First-principles data

| Compound | Symmetry | Case | Functional | Remark | Result | experiment |
|---|---|---|---|---|---|---|
| orthorhombic Ni3 Y2 | Fdd2 | - | r2SCAN meta-GGA | - | EFG V$_{zz}$ (Y) 5.63 ×10²¹ V/m²; η$_Q$(Y) 0.67 | - |
| orthorhombic C1 Na1 Np1 O5(100) surface | Pmn2$_1$ | slab thickness = 4.9 Å | HSE06 hybrid DFT | - | surface electron affinity 2.02 eV | - |
| hexagonal Ge2 Hf3 Si1 Ti3 | P-62m | - | PET-OMat-S (machine-learned potential) | without LO-TO splitting | highest Γ-point phonon frequency 443 cm-1 | - |
| In2GeS | I-42d | - | r²SCAN+rVV10 | - | EFG V$_{zz}$ (In) -22.5 ×10²¹ V/m²; η$_Q$(In) 0.37; magnitude of e²qQ/h at the In site 421 MHz; frequency of the uppermost In NQR line 69.3 MHz; EFG V$_{zz}$ (Ge) -0.71 ×10²¹ V/m²; η$_Q$(Ge) 0.00 | - |
| tetragonal Al8 Er1 Mn4(101) surface | I4/mmm | top layer ErMn$_2$Al$_2$, then Al | r2SCAN meta-GGA | - | E$_{vac}$ − E$_F$ 3.89 eV | - |
| ZrNI | R-3m | - | r²SCAN+rVV10 | - | enthalpy of formation -1.65 eV per atom | - |
| orthorhombic Ba2 Mo1 O5 | Pna2$_1$ | - | r2SCAN meta-GGA | - | single-crystal elastic constant C11 95.8 GPa; single-crystal elastic constant C12 60.2 GPa; single-crystal elastic constant C13 20.0 GPa; single-crystal elastic constant C22 157 GPa; single-crystal elastic constant C23 61.9 GPa; single-crystal elastic constant C33 119 GPa | - |
| Sr6YAl(BO3)6 | R-3 | Mg on Al's site, in the growth that favours it most | r²SCAN with HSE06 band edges | further charges may be stable | formation energy in the 0 charge state with the Fermi level at the valence band maximum 0.82 eV; formation energy in the -1 charge state with the Fermi level at the valence band maximum 2.25 eV | - |
| monoclinic C$_6$H$_8$ClCuN$_2$(20-1) surface | C2/c | top layer half a plane of H, then NH, C, C, C, H, CuC, 2 H, HCl, CH, C, N, N, C, CH, HCl, 2 H, CuC, H, C, C, C, NH, 4 H and NH, from the bulk band edges | HSE06 hybrid DFT | - | surface ionization potential 5.89 eV | - |
| tetragonal V8 Zn1 | I4/mmm | neutral vanadium-site vacancy (next to 13 V and 1 Zn), 27-site supercell | DFT-LDA | - | mean density of states in a window of roughly ±0.4 eV centred on E$_F$ 1.287 states/eV per atom | - |
| SnVO4 | Cmmm | - | HSE06 hybrid DFT | - | calculated bandgap energy 2.74 eV | - |
| Sc5Pt2Te2 | Cmce | - | r2SCAN meta-GGA | - | volume per atom 22.5 A^3/atom | - |
| orthorhombic Co1 N4 Zr6 | Cmcm | - | r2SCAN meta-GGA | - | plasma energy 3.08 eV; Fermi velocity v$_F$ (rms) 3.62 ×10⁵ m/s; ρ·λ 20.0 ×10⁻¹⁶ Ω m²; minimum plasma frequency 2.00 eV; largest principal plasma frequency 3.53 eV; product of bulk resistivity and mean free path (ρ$_{0λ}$) along the optimal axis 15.9 ×10⁻¹⁶ Ω m² | - |
| LiTl2CrBr6 | P21/c | - | r²SCAN+U+rVV10 | - | volume per atom 27.3 A^3/atom | - |
| inverse spinel nickel manganite | P4$_1$22 | - | r²SCAN+U | - | volume per atom 10.6 A^3/atom | NiMn2O4 (Fd-3m): volume = 10.77 Å³/atom (diffraction) |
| YCuO3 | Pnma | (100) surface, 12.4 Å film | HSE06 hybrid DFT | - | calculated bandgap energy 1.69 eV | - |
| tetragonal Al2 Ge1 S1(110) surface | I-42d | slab thickness = 7.9 Å | WC | - | surface ionization potential 4.94 eV | - |
| tetragonal bismuth zinc titanate (Bi$_2$ZnTiO$_6$) | P4mm | - | r2SCAN meta-GGA | - | volume per atom 13.4 A^3/atom | - |
| rhombohedral O16 Si1 Ti7 | R32 | - | r²SCANh | - | calculated minimum direct band gap 3.19 eV; density 4.52 g/cm3; energy above the convex hull of competing phases 191 meV/atom | - |
| K4MgCl6 | R-3c | - | r²SCAN+rVV10 | - | electron band mass 0.45 m₀ | - |
| tetragonal Ge2 La1 Ru2 | I4/mmm | constrained to the LaCo$_2$Ge$_2$ lattice | HSE06 hybrid DFT | without LO-TO splitting | highest Γ-point phonon frequency 324 cm-1 | - |
| cubic indium(III) phosphide | F-43m | - | optB88-vdW | without LO-TO splitting | highest Γ-point phonon frequency 286 cm-1 | highest zone-centre phonon = 306.9 cm⁻¹ (zinc blende (B3), confocal micro-Raman) |
| hexagonal Fe3 Si2 Y1 | P6$_3$/mmc | - | r2SCAN meta-GGA | - | hyperbolic bandwidth 0.00 eV; interband ε$_2$ averaged over 800–2500 nm 32 | - |
| orthorhombic B2 Co1 Re1 W1(121) surface | Imm2 | nonmagnetic calculation | r2SCAN meta-GGA | - | surface energy per unit area 3.31 J/m² | - |